Calculated properties

At the HSE06 hybrid DFT level, Ga₃Al₃N₄P₂ (space group P-4m2) shows a theoretical widest gap near the Fermi level of 1.319 eV and a theoretical gap between filled and empty levels of 1.319 eV.

According to DFT (PBEsol), Ir substituting for Mg in geikielite (MgTiO3) (space group R-3) (1 in 8) (remark: doubtful) has a theoretical widest gap near the Fermi level of 1.478 eV. Measurements on undoped MgTiO3 (R-3) find a band gap of 3.7 eV (298 K).

At the DFT (PBEsol) level, Cd-site Hg (site 1 of 2) in Cd₃ZnTe₄ (space group I-42m) (1 out of 12) shows a theoretical widest gap near the Fermi level of 0.629 eV and a theoretical gap between filled and empty levels of 0.629 eV.

According to DD-r²SCANH, a neutral As-on-Al antisite (site 5 of 5) in InAl5As5Sb (space group Pm) (24-atom cell) has a theoretical widest gap near the Fermi level of 0.754 eV and a theoretical gap between filled and empty levels of 0.754 eV.

At the vdW-DF-cx level, Na3BS3 (space group C2/c) shows a theoretical widest gap near the Fermi level of 2.537 eV and a theoretical gap between filled and empty levels of 2.537 eV.

According to HSE12s, Na₂CdSiSe₄ (space group I-4) has a theoretical widest gap near the Fermi level of 3.054 eV and a theoretical gap between filled and empty levels of 3.054 eV.

At the r2SCAN meta-GGA level, Ni-site W in Ba₃NiO₄ (space group R-3c) (1 out of 4) (remark: doubtful: the moment doesn't fit the electron count, so bands are partly filled on this k-mesh) shows a theoretical widest gap near the Fermi level of 0.987 eV and a theoretical gap between filled and empty levels of 0.000 eV.

At the HSE06 hybrid DFT level, Ta-site Ni in wolframite-type gallium tantalate (1 out of 4) shows a theoretical widest gap near the Fermi level of 2.235 eV, a theoretical gap between filled and empty levels of 0.328 eV, a net spin moment of the cell of 1 μB and a largest spin moment on one atom of 0.402 μB. Measurements on undoped GaTaO4 (P2/c) find a band gap of 4.61 eV (powder, diffuse reflectance).

According to r2SCAN meta-GGA, Eu substituting for La (6-fold site) in La3NbO7 (space group Pnma) (1 in 12) has a theoretical widest gap near the Fermi level of 2.224 eV and a theoretical gap between filled and empty levels of 0.909 eV. In the lab, undoped La3NbO7 (phase not stated) shows a band gap of 3.9 eV (powder).

At the optB86b-vdW level, Sb substituting for Si in Cu2CdSiS4 (space group Pmn21) (1 in 4) (remark: doubtful: the moment doesn't fit the electron count, so bands are partly filled on this k-mesh) shows a theoretical widest gap near the Fermi level of 0.709 eV and a theoretical gap between filled and empty levels of 0.000 eV. Experimentally, undoped Cu2CdSiS4 (orthorhombic, Pmn21) has a band gap of 2.45 eV.

At the r2SCAN meta-GGA level, the neutral S vacancy in a sheet of Hf₂SnS₆ (calculated in a cell of 36 atoms) shows a theoretical widest gap near the Fermi level of 1.057 eV and a theoretical gap between filled and empty levels of 1.057 eV.

According to r2SCAN meta-GGA, KMgAuSe2 (space group P2/c) has a theoretical widest gap near the Fermi level of 2.496 eV and a theoretical gap between filled and empty levels of 2.496 eV.

At the r²SCAN+D3(BJ)-ATM level, Te-site Ge in chalcopyrite silver gallium telluride (1 out of 16) (remark: doubtful) shows a theoretical widest gap near the Fermi level of 0.411 eV. In experiments on undoped AgGaTe2 (I-42d), the band gap is 1.15 eV.

At the DD-r²SCANH level, MgCdZn₂O₄ (space group P-42m) shows a theoretical widest gap near the Fermi level of 3.299 eV and a theoretical gap between filled and empty levels of 3.299 eV.

At the HSE06 hybrid DFT level, ferroelectric lithium tantalate (space group R3c) shows a theoretical widest gap near the Fermi level of 5.429 eV and a theoretical gap between filled and empty levels of 5.429 eV. Experimentally, it has a band gap of 4.8 eV (powder, UV-vis diffuse reflectance).

At the HSE06 hybrid DFT level, the neutral Ga vacancy in GaAl₄N₅ (space group Cm) (calculated in a cell of 50 atoms) shows a theoretical widest gap near the Fermi level of 2.073 eV, a theoretical gap between filled and empty levels of 1.394 eV, a net spin moment of the cell of 3 μB and a largest spin moment on one atom of 0.557 μB.

According to HSE06 hybrid DFT, lutetium pyrosilicate (space group P4₁2₁2) has a theoretical widest gap near the Fermi level of 6.993 eV and a theoretical gap between filled and empty levels of 6.993 eV. As measured, Lu2Si2O7 (C2/m) has an optical gap of 7.15 eV (10 K, exciton peak in synchrotron VUV luminescence excitation).

According to HSE06 hybrid DFT, N-site O (next to 2 Al and 2 Ga) in Ga₃Al₂N₂P₃ (space group Cm) (1 out of 6) has a theoretical widest gap near the Fermi level of 0.675 eV and a theoretical gap between filled and empty levels of 0.000 eV.

At the DFT (PBEsol) level, a neutral He interstitial defect in RbSnCl₂I (space group P-1) (calculated in a cell of 30 atoms) shows a theoretical widest gap near the Fermi level of 1.692 eV and a theoretical gap between filled and empty levels of 1.692 eV.

According to DD-r²SCANH, Cd₄SiSe₆ (space group Cc) has a theoretical widest gap near the Fermi level of 2.038 eV and a theoretical gap between filled and empty levels of 2.038 eV. As measured, Cd4SiSe6 (Cc) has a band gap of 1.74 eV (single crystal, direct, photocurrent quantum yield spectra).

At the DFT (PBEsol) level, neutral Fe on the vanadium site in iron vanadate (space group I-4m2) (calculated in a cell of 24 atoms) shows a theoretical widest gap near the Fermi level of 0.333 eV and a theoretical gap between filled and empty levels of 0.050 eV. Experiment gives undoped FeVO4 (P-1) an optical gap of 2.1 eV.

At the DD-RSH-CAM level, K₂CuP (space group Cmcm) shows a theoretical widest gap near the Fermi level of 2.518 eV and a theoretical gap between filled and empty levels of 2.518 eV.

According to SCAN0, a neutral Ga vacancy in Mg2AuGaSe4 (space group I-42m) (32-atom cell) (remark: doubtful: the moment doesn't fit the electron count, so bands are partly filled on this k-mesh) has a theoretical widest gap near the Fermi level of 1.447 eV, a theoretical gap between filled and empty levels of 0.000 eV, a net spin moment of the cell of 2 μB and a largest spin moment on one atom of 0.250 μB.

At the r²SCAN+rVV10 level, Ir substituting for Bi (site 2 of 2) in GeBi4Te7 (space group P-3m1) (1 in 12) shows a theoretical widest gap near the Fermi level of 0.606 eV and a theoretical gap between filled and empty levels of 0.606 eV. Measurements on undoped GeBi4Te7 (P-3m1) find a band gap of 0.21 eV (electrical resistivity).

According to r2SCAN meta-GGA, Bi-site Nb in rhombohedral BiAlO₃ (space group R3c) (1 out of 8) has a theoretical widest gap near the Fermi level of 2.505 eV.

At the HSE06 hybrid DFT level, the neutral Si vacancy in barium thiosilicate (space group P2₁/m) (calculated in a cell of 28 atoms) shows a theoretical widest gap near the Fermi level of 2.760 eV and a theoretical gap between filled and empty levels of 2.760 eV.

According to DFT-LDA, S-site Cl in W₂SSeTe₂ (space group P3m1) (1 out of 4) has a theoretical widest gap near the Fermi level of 0.292 eV and a theoretical gap between filled and empty levels of 0.000 eV.

At the r2SCAN meta-GGA level, S-site As (site 1 of 3) in wurtzite-stannite copper zinc germanium sulfide (1 out of 16) shows a theoretical widest gap near the Fermi level of 0.732 eV and a theoretical gap between filled and empty levels of 0.000 eV. As measured, undoped Cu2ZnGeS4 (orthorhombic, Pmn21) has a band gap of 2.1 eV.

At the rMS-RPBEl level, gallium(II) sulfide (space group R-3m) shows a theoretical widest gap near the Fermi level of 1.966 eV and a theoretical gap between filled and empty levels of 1.966 eV. Experiment gives GaS (3-layer polytype, R-3m) a band gap of 2.55 eV (film, room-temperature photoluminescence).

According to HSE06 hybrid DFT, Te-site S (site 4 of 5) in Cd₃Hg₃SeTe₅ (space group Cm) (S doping level: 10%) has a theoretical widest gap near the Fermi level of 0.486 eV and a theoretical gap between filled and empty levels of 0.486 eV.

According to HSE06 hybrid DFT, Hf substituting for Zn in ZnSnSb2 (space group I-42d) (1 in 8) has a theoretical widest gap near the Fermi level of 0.303 eV and a theoretical gap between filled and empty levels of 0.000 eV. Measurements on undoped ZnSnSb2 (chalcopyrite, I-42d) find a band gap of 0.4 eV (298 K).

According to DFT (PBEsol), the neutral Cs vacancy in CsMg₂Zn₂As₃ (space group P-4m2) (calculated in a cell of 32 atoms) has a theoretical widest gap near the Fermi level of 0.966 eV and a theoretical gap between filled and empty levels of 0.000 eV.